{"formula": "Li2CoCr2O6", "sg": "C2/m", "xc": "r²SCAN+U", "cell volume per atom [Å^3/atom]": 9}
{"formula": "ZrRh4Pt7 intermetallic", "sg": "P-1", "xc": "r2SCAN", "cell volume per atom [Å^3/atom]": 15}
{"formula": "AlGaSbBi", "sg": "I212121", "xc": "HSE06", "cell volume per atom [Å^3/atom]": 31}
{"formula": "aluminum gallium nitride (AlGaN2)", "sg": "P3m1", "case": "+2.4% uniaxial strain parallel to [11-20]", "xc": "PBEsol", "cell volume per atom [Å^3/atom]": 11}
{"formula": "BeTe", "sg": "F-43m", "xc": "GFN1-xTB (tight binding)", "cell volume per atom [Å^3/atom]": 21}
{"formula": "Cd2Zn3S2Te3", "sg": "Cm", "xc": "PBEsol", "cell volume per atom [Å^3/atom]": 27}
{"formula": "chromium telluride (Cr2Te)", "sg": "Cmcm", "xc": "PBEsol", "remark": "doubtful", "cell volume per atom [Å^3/atom]": 18}
{"formula": "CsNO3", "sg": "P31", "experiment": "volume = 18.00 Å³/atom (diffraction)", "xc": "revTPSS", "cell volume per atom [Å^3/atom]": 19}
{"formula": "Li2Ti3Pd2AuIn3", "sg": "I-4m2", "xc": "HSEsol", "cell volume per atom [Å^3/atom]": 17}
{"formula": "Ti2S3Se", "sg": "P-3m1", "xc": "HSE06+D3(BJ)", "cell volume per atom [Å^3/atom]": 19}
{"formula": "Ba2In2O5", "sg": "Ima2", "case": "+1% biaxial strain in the (001) plane", "experiment": "unstrained Ba2In2O5 (Ima2): volume = 16.97 Å³/atom (diffraction)", "xc": "r2SCAN", "cell volume per atom [Å^3/atom]": 17}
{"formula": "LaNiCu11 intermetallic", "sg": "C2/m", "xc": "r2SCAN", "cell volume per atom [Å^3/atom]": 13}
{"formula": "LiRh2Al", "sg": "Fm-3m", "xc": "LAK", "cell volume per atom [Å^3/atom]": 13}
{"formula": "Mo2Re2S3Te5", "sg": "P3m1", "case": "2 GPa", "xc": "rVV10", "cell volume per atom [Å^3/atom]": 22}
{"formula": "Mn4Al4Si3Ge", "sg": "I4mm", "xc": "r2SCAN", "cell volume per atom [Å^3/atom]": 14}
{"formula": "strontium cobalt oxide (SrCoO3)", "sg": "Cmcm", "experiment": "SrCoO3 (Pm-3m): volume = 11.23 Å³/atom (diffraction)", "xc": "r2SCAN", "cell volume per atom [Å^3/atom]": 11}